With r²SCAN+rVV10, we obtain for TiBi2 intermetallic (space group I4/mcm) a magnetic moment of 0.0 μB per atom. With r²SCAN+rVV10, we obtain for cadmium metagermanate (CdGeO3) (space group C2/c) a magnetic moment of 0.0 μB per atom. With HISS, we obtain for MnIrCoPb intermetallic (space group F-43m) (pressure: 12 GPa) a magnetic moment of 1.4 μB per atom. Calculations on the rubidium phosphide Rb4P3 (space group Cmcm) with r²SCAN+rVV10 yield a magnetic moment of 0.0 μB per atom. Calculations on the iron nickel arsenide FeNi5As (space group P4/mmm) with DFT-r2SCAN yield a magnetic moment of 0.0 μB per atom. With DFT-r2SCAN, we obtain for Sc6CoNi5 intermetallic (space group Cmmm) a magnetic moment of 0.0 μB per atom. With r²SCAN+U, we obtain for the strontium gallium tungsten oxide SrGaWO5 (space group C2/c) a magnetic moment of 0.0 μB per atom. Calculations on K2ReBr5Cl (space group I4mm) with r²SCAN+rVV10 yield a magnetic moment of 0.0 μB per atom. Calculations on the bismuth fluoride Bi4F15 (space group R-3c) with DFT-r2SCAN yield a magnetic moment of 0.0 μB per atom. With DFT-r2SCAN, we obtain for Fe3Ni3Pt2 intermetallic (space group Pmmm) a magnetic moment of 1.6 μB per atom. With DFT-r2SCAN, we obtain for ordered Sn0.75Ge0.25MoO4 (space group Pm) a magnetic moment of 0.0 μB per atom. Calculations on FePO4 (space group I41/a) (at 6 GPa) with mTASK yield a magnetic moment of 0.8 μB per atom. Calculations on MnCoGa2 (space group P4/mmm) with DFT-r2SCAN yield a magnetic moment of 0.6 μB per atom. Measurements on MnCoGa2 (Fm-3m) find a saturation moment per atom of 0.335 μB (5 K, magnetometry). Calculations on the lanthanum rhodium germanide LaRhGe3 (space group I4mm) with DFT-r2SCAN yield a magnetic moment of 0.0 μB per atom. With DFT-r2SCAN, we obtain for the yttrium niobium oxide YNbO3 (space group I4/mmm) a magnetic moment of 0.0 μB per atom. Calculations on the potassium vanadium oxide KVO2 (space group C2/m) with DFT-r2SCAN yield a magnetic moment of 0.0 μB per atom. With r²SCAN+rVV10, we obtain for BeAu2SiTe4 (space group I-4) a magnetic moment of 0.0 μB per atom. With DFT-r2SCAN, we obtain for the barium lanthanum oxide BaLaO2 (space group Fd-3m) a magnetic moment of 0.0 μB per atom. Calculations on HfFeGe (space group Pnma) with DFT-r2SCAN yield a magnetic moment of 0.7 μB per atom. With r²SCAN+U, we obtain for MgTiTeO6 (space group P312) a magnetic moment of 0.0 μB per atom. Calculations on the mercury vanadium telluride HgV4Te8 (space group F-43m) with r²SCAN+rVV10 yield a magnetic moment of 0.5 μB per atom. With r²SCAN+rVV10, we obtain for BiVSiO6 (space group P-6c2) a magnetic moment of 0.0 μB per atom. With B3LYP, we obtain for Ca3NiZr4(AsO4)8 (space group Fmm2) (remark: the magnetic order is undecided) a magnetic moment of 0.0 μB per atom. With DFT-r2SCAN, we obtain for Fe2NiPtN (space group P4/mmm) a magnetic moment of 1.3 μB per atom. Calculations on EuCd2I6 (space group R-3m) with r²SCAN+rVV10 (remark: the magnetic order is undecided) yield a magnetic moment of 0.8 μB per atom. Calculations on Nb2VCo3 (space group P63/mmc) with DFT-r2SCAN yield a magnetic moment of 0.2 μB per atom. With r²SCAN+rVV10, we obtain for the zinc indium telluride Zn4In2Te5 (space group I41/amd) a magnetic moment of 0.0 μB per atom. Calculations on MnFeHfN3 (space group Pnma) with DFT-r2SCAN yield a magnetic moment of 0.0 μB per atom. Calculations on a (11-20) slab of rubidium manganese vanadium chloride RbMnVCl6 (space group P312) (9.5 Å thick film) with DFT-PBEsol yield a magnetic moment of 0.8 μB per atom. With r²SCAN+rVV10, we obtain for Fr2RbEuCl6 (space group R-3m) a magnetic moment of 0.6 μB per atom. With DFT-r2SCAN, we obtain for the molybdenum gallium germanide MoGaGe (space group P3212) a magnetic moment of 0.0 μB per atom. Calculations on Mn3Fe2W(PO4)6 (space group P1) with r²SCAN+U yield a magnetic moment of 0.4 μB per atom.